monoclinic Ba3I2P (C2/m) by r2SCAN+rVV10 -> energy above hull 0.0 meV/atom, cohesive energy 3.88 eV/atom, states at Fermi level 0.41 per eV per atom, unenhanced Sommerfeld coefficient 5.88 mJ/(mol K²), density 4.82 g/cm³, formation energy with spin-orbit coupling -1.679 eV/atom
cubic NiPt2Se4 (Fd-3m) by r²SCAN -> energy above hull 36 meV/atom, cohesive energy 4.10 eV/atom, states at Fermi level 0.25 per eV per atom, unenhanced Sommerfeld coefficient 4.06 mJ/(mol K²), density 9.23 g/cm³, formation energy with spin-orbit coupling -0.364 eV/atom
Cu3VTeS3 (R3m), element: Cu by harmonic phonons in HSE06 (as a correction to r2SCAN's) -> ratio of the lowest phonon gap's upper edge to its lower (1 if there is no gap) by HSE06 1.17, zero-point energy by HSE06 39.0 meV per atom, vibrational entropy at 298 K by HSE06 247.2 J/(mol K), harmonic heat capacity at 298 K by HSE06 179.2 J/(mol K), mean frequency of Cu's vibrations by HSE06 134 cm⁻¹, mean force constant of Cu by HSE06 82 N/m
tetragonal B2Ir5Sc2V (P4/mbm) by r²SCAN -> energy above hull 19 meV/atom, cohesive energy 6.93 eV/atom, states at Fermi level 0.24 per eV per atom, unenhanced Sommerfeld coefficient 5.6 mJ/(mol K²), density 13.87 g/cm³, formation energy with spin-orbit coupling -0.838 eV/atom
monoclinic AlAu4Sn5 (C2/m) by r²SCAN -> energy above hull 126 meV/atom, cohesive energy 3.40 eV/atom, states at Fermi level 0.36 per eV per atom, unenhanced Sommerfeld coefficient 8.5 mJ/(mol K²), density 9.69 g/cm³, formation energy with spin-orbit coupling -0.054 eV/atom
cubic Ba4Pt3 (I-43d) by r²SCAN -> energy above hull 15 meV/atom, cohesive energy 4.40 eV/atom, states at Fermi level 0.49 per eV per atom, unenhanced Sommerfeld coefficient 8.19 mJ/(mol K²), density 8.34 g/cm³, formation energy with spin-orbit coupling -0.737 eV/atom
V3Cr3GeSi (Ia-3) by r2SCAN, quasi-harmonic to first order, at constant pressure, with the electrons' part, if any -> heat capacity at constant pressure at 300 K by r2SCAN 178.4 J/(mol K)
Y6Ag5Zn (Cmmm) by r²SCAN -> energy above hull 2 meV/atom, cohesive energy 3.71 eV/atom, states at Fermi level 0.54 per eV per atom, unenhanced Sommerfeld coefficient 15.2 mJ/(mol K²), density 6.66 g/cm³
tetragonal BiNbO6Sc (P4_2nm) by r²SCAN -> energy above hull 92 meV/atom, cohesive energy 5.83 eV/atom, states at Fermi level 0.18 per eV per atom, unenhanced Sommerfeld coefficient 3.78 mJ/(mol K²), density 6.33 g/cm³, formation energy with spin-orbit coupling -2.461 eV/atom
monoclinic Fe2MnZn6 (C2/m) by r²SCAN -> energy above hull 60 meV/atom, cohesive energy 2.38 eV/atom, states at Fermi level 0.32 per eV per atom, unenhanced Sommerfeld coefficient 6.84 mJ/(mol K²), density 7.69 g/cm³
BiCoTeO6 (P-31c) by r2SCAN+U -> isochoric heat capacity (50 K) 27.9 J/(mol K), isochoric heat capacity (100 K) 63.9 J/(mol K), isochoric heat capacity (200 K) 126.0 J/(mol K), isochoric heat capacity (298 K) 164.7 J/(mol K), isochoric heat capacity (600 K) 206.1 J/(mol K), isochoric heat capacity (1000 K) 216.9 J/(mol K)
cubic AlNi2Sc (Fm-3m) by r²SCAN -> energy above hull 0.0 meV/atom, cohesive energy 4.85 eV/atom, states at Fermi level 0.54 per eV per atom, unenhanced Sommerfeld coefficient 5.12 mJ/(mol K²), density 5.80 g/cm³
Ta4MoSe10 (Cm) by r2SCAN+rVV10 -> cohesive energy 5.33 eV/atom, states at Fermi level 0.20 per eV per atom, unenhanced Sommerfeld coefficient 7.2 mJ/(mol K²), density 8.14 g/cm³, formation energy with spin-orbit coupling -0.902 eV/atom
cubic CuPt7 (Fm-3m) by r²SCAN -> energy above hull 0.0 meV/atom, cohesive energy 5.54 eV/atom, states at Fermi level 1.16 per eV per atom, unenhanced Sommerfeld coefficient 21.92 mJ/(mol K²), density 19.96 g/cm³, formation energy with spin-orbit coupling -0.081 eV/atom [experiment: density 19.958 g/cm³ (kitagohaite, Ca7Ge type, calculated from X-ray cell)]
tetragonal In2NbTi3 (P4/mmm) by r²SCAN -> energy above hull 24 meV/atom, cohesive energy 4.42 eV/atom, states at Fermi level 0.55 per eV per atom, unenhanced Sommerfeld coefficient 7.80 mJ/(mol K²), density 6.95 g/cm³
shandite Co3In2S2 by r²SCAN -> energy above hull 74 meV/atom, cohesive energy 3.88 eV/atom, states at Fermi level 0.07 per eV per atom, unenhanced Sommerfeld coefficient 1.12 mJ/(mol K²), density 7.03 g/cm³ [experiment: Sommerfeld coefficient 42 mJ/(mol K²) (from the heat capacity, on a single crystal)]
SmAm4Se5 (R-3m) by r2SCAN+rVV10 (remark: 4f levels left out) -> energy above hull 2 meV/atom, states at Fermi level 0.28 per eV per atom, unenhanced Sommerfeld coefficient 6.7 mJ/(mol K²), density 9.52 g/cm³, net moment without 4f moments 27.80 μB per formula unit
Cu7Ag (P-1) by r²SCAN -> energy above hull 61 meV/atom, cohesive energy 3.71 eV/atom, states at Fermi level 0.28 per eV per atom, unenhanced Sommerfeld coefficient 5.28 mJ/(mol K²), density 9.40 g/cm³
ZrP2Se6 (R3) by r2SCAN+rVV10 -> vibrational entropy (50 K) 49.5 J/(mol K), vibrational entropy (100 K) 123.3 J/(mol K), vibrational entropy (200 K) 235.8 J/(mol K), vibrational entropy (298 K) 313.2 J/(mol K), vibrational entropy (600 K) 461.7 J/(mol K), vibrational entropy (1000 K) 574.2 J/(mol K)
orthorhombic HfLaNi2 (Amm2) by PBEsol+DMFT -> electronic heat capacity coefficient γ 8.252 mJ/(mol K²)
orthorhombic La3Pt2Si4Zn2 (Immm) by r²SCAN -> energy above hull 10 meV/atom, cohesive energy 5.03 eV/atom, states at Fermi level 0.38 per eV per atom, unenhanced Sommerfeld coefficient 9.9 mJ/(mol K²), density 7.70 g/cm³, formation energy with spin-orbit coupling -0.959 eV/atom
orthorhombic Pd2Sc7Te2 (Imm2) by r²SCAN -> energy above hull 10 meV/atom, cohesive energy 4.57 eV/atom, states at Fermi level 0.83 per eV per atom, unenhanced Sommerfeld coefficient 21.6 mJ/(mol K²), density 5.25 g/cm³, formation energy with spin-orbit coupling -0.843 eV/atom
MgScPtCu (F-43m) by PET-OMAD-S (machine-learned potential) -> lowest optical phonon at the zone centre (negative if imaginary) 90.45 cm⁻¹, mean linear thermal expansion coefficient at 300 K 15.51 10⁻⁶/K, mean Grüneisen parameter at 300 K 2.087, heat capacity at constant pressure at 300 K 96.40 J/(mol K), entropy at 298.15 K 143.72 J/(mol K)
orthorhombic AgF8Sr2 (Immm) by r²SCAN -> isochoric heat capacity (50 K) 56 J/(mol K), isochoric heat capacity (100 K) 135 J/(mol K), isochoric heat capacity (200 K) 213 J/(mol K), isochoric heat capacity (298 K) 242 J/(mol K), isochoric heat capacity (600 K) 265 J/(mol K), isochoric heat capacity (1000 K) 271 J/(mol K)